First-principles data

r2SCAN+U+rVV10 run on TlCuRhCl6 in C2 finished: nearest-neighbour Cu–Cl distance = 2.32 Å, nearest-neighbour Rh–Cl distance = 2.33 Å, nearest-neighbour Tl–Cl distance = 3.06 Å
r2SCAN+rVV10 run on YAuTe2 in Ima2 finished: bulk modulus = 51 GPa
r2SCAN with HSE06 band edges run on Sr2GaGeN in P21/m, La substituting for Sr, site 2e, (x, y, z) = (0.2, 0.25, 0.97), μ limit with the lowest defect E_form finished: energy of formation for net charge +1 with the electron chemical potential at the VBM = -0.23 eV, energy of formation for net charge 0 with the electron chemical potential at the VBM = 0.24 eV
BEEF-vdW run on Cd2AlIn3O8 in R-3m (remark: doubtful: it includes the strain energy of another functional's geometry) finished: enthalpy of formation = -1.70 eV per atom
hybrid DFT (HSE06) run on Ba2CrO3F in P4/nmm finished: maximum absolute local magnetic moment on Cr (atomic-sphere integration) = 2.34 Bohr magnetons
DFT (r2SCAN) run on RbCdHfF7 in Cmcm finished: splitting of the top two valence bands = 0.00 eV
DFT (r2SCAN) run on KCaBiF6 in P-6 finished: magnitude of e²qQ/h at the Ca site = 3.18 MHz, highest nuclear quadrupole resonance frequency of calcium = 0.682 MHz, V_zz at the Bi nucleus = 2.76 ×10²¹ V/m², EFG asymmetry parameter η at the Bi site = 0.00, magnitude of e²qQ/h at the Bi site = 28.1 MHz, highest nuclear quadrupole resonance frequency of bismuth = 4.69 MHz
DFT (r2SCAN) run on amorphous SiO2/HfO2 with an oxide layer of 50% Ga and 50% Mg (remark: a learned potential made the glass) finished: gate threshold voltage shift = -0.133 V, increase in stack thickness = 1.79 Å, energy per cation relative to the crystalline oxide = 0.194 eV
MACE-MPA-0 (machine-learned potential) run on La2Ni3Ge in P-6m2, biaxially strained by -1% in the (0001) plane finished: lowest optical phonon frequency at Γ (imaginary shown as negative) = 70.68 1/cm
r2SCAN + SOC run on CaPdBN in P4/nmm (remark: The undoped crystal's own electrons and holes change the coefficient by 10 μV/K or more up to 10²⁰ per cm³ at 300 K, up to 10²¹ at 600 K and up to 10²¹ at 900 K, and the second set's often at heavier doping and lower temperature too. Those values, of which some even have their sign reversed, hang on the overlap, and on giving electrons and holes the same relaxation time. r2SCAN can close a real gap. HSE06 gives these bands no gap) finished: intrinsic Seebeck coefficient along the a axis at 300 K = 4 μV/K, intrinsic Seebeck coefficient along the a axis at 600 K = 2 μV/K, intrinsic Seebeck coefficient along the a axis at 900 K = 4 μV/K, intrinsic Seebeck coefficient along the c axis at 300 K = -73 μV/K, intrinsic Seebeck coefficient along the c axis at 600 K = -112 μV/K, intrinsic Seebeck coefficient along the c axis at 900 K = -136 μV/K
DFT (r2SCAN) run on CaZn6Ge2 in P4/mmm finished: λ at the reflectance dip = 560 nm, R_min at the reflectivity dip = 59 %
DFT (r2SCAN) run on Ba3NpTi2O9 in P-3m1 finished: DOS effective mass m_d* of the conduction band = 3.0 m_0, effective density of states in the conduction band at 300 K = 1.3e+20 cm⁻³, energy of the next same-spin conduction band above the lowest conduction band = 0.00 eV, effective mass of a hole (m*_h) = 11 m_0, hole DOS effective mass = 14 m_0, effective density of states for holes at T = 300 K = 1.3e+21 cm⁻³
PET-OMAD-S+D3(BJ) (machine-learned potential) run on Ga5NP4 in R3m finished: bulk modulus = 93 GPa
DFT (PBEsol) run on NiCo in Pmma, at p = 9 GPa finished: near-Fermi-level density of states (DOS, window half-width ≈ 0.4 eV) = 1.064 states/eV per atom, spin polarisation in the vicinity of the Fermi level = -69.64 %, maximum local spin moment = 1.659 Bohr magnetons; vs lab value: NiCo (Fm-3m) at ambient pressure: ordered moment = 1.8 μB (for Co, neutron diffraction)
rev-vdW-DF2 run on BaBi2O4 in R-3m finished: enthalpy of formation = -1.81 eV per atom
DFT (r2SCAN) run on FeGe3 in P-1 finished: modulus of rigidity (G) = 45 GPa
DFT (r2SCAN) run on La3Rh7Cu2 in R-3m finished: 3d orbital population per Cu atom (occupied states) = 9.7, band center ε_3d − E_F of occupied Cu states = -2.85 eV
DFT (PBEsol) run on TiNbAl2 (100) in I4/mmm finished: work function = 4.14 eV
DFT (r2SCAN) run on Mg2AlSbO6 in R3 (remark: without LO-TO splitting) finished: ω_max(Γ) = 741 1/cm
HISS run on Ca2LaNbO6 in C2/m finished: calculated E_g^dir = 5.446 eV
PET-OMat-S (machine-learned potential) run on NaAuCdS2 in P3m1 (remark: doubtful: the cell is unstable against strain in DFT) finished: bulk modulus = 44 GPa
r2SCAN+U run on Co2P2O7 (cobalt pyrophosphate) in C2/c finished: Néel temperature = 9.6 K, magnetic transition temperature (MFA) = 19 K, Curie-Weiss temperature θ_CW = -3.4 K
DFT (LDA) run on hexagonal boron nitride, at p = 4 GPa finished: V/N = 8.0 Å³ per atom; vs lab value: BN (P63/mmc) at ambient pressure: volume = 9.04 Å³/atom (diffraction)
r2SCAN+U run on MnNpTiO6 in P-31c finished: net spin moment = 0.67 μB per atom
PET-OMat-S (machine-learned potential) run on Hf4C2SbTe in P-6m2 (remark: without LO-TO splitting) finished: ω_max(Γ) = 541 1/cm
DFT (r2SCAN) run on Ru6Ga5Ge in Cmmm finished: enthalpy of formation = -0.32 eV per atom
DFT (r2SCAN) run on Ti3Mn2Rh in P4/mmm finished: N(E_F) = 0.45 per eV per atom
r2SCAN+rVV10 run on PdSi(011)/ZnF2(101) junction (remark: this method failed a lab check: work of separation) finished: work per unit area to separate the interface into two free surfaces = 0.968 J/m2
DFT (PBEsol) run on Na2AgAuF8 in Fmmm finished: polycrystalline shear wave velocity = 1.852 km s⁻¹, Debye temperature derived from elastic moduli = 256.2 K
optPBE-vdW run on hexagonal zirconium monoxide in P-62m, uniaxial strain ε = +1.6% along [1-100] finished: calculated VBM–CBM gap = 0.00 eV
DFT (PBEsol) run on GeSiC in P1, As substituting for Ge (site 3 of 4), 1/8 substitution (remark: doubtful) finished: substitution energy E_sub = 0.45 eV
r2SCAN + SOC run on C12H10Br4Hg2N4 in P-1 (remark: The holes are so heavy that they may hop rather than move in bands, which the calculation assumes) finished: intrinsic Seebeck coefficient at 900 K with DOS scattering = -215 μV/K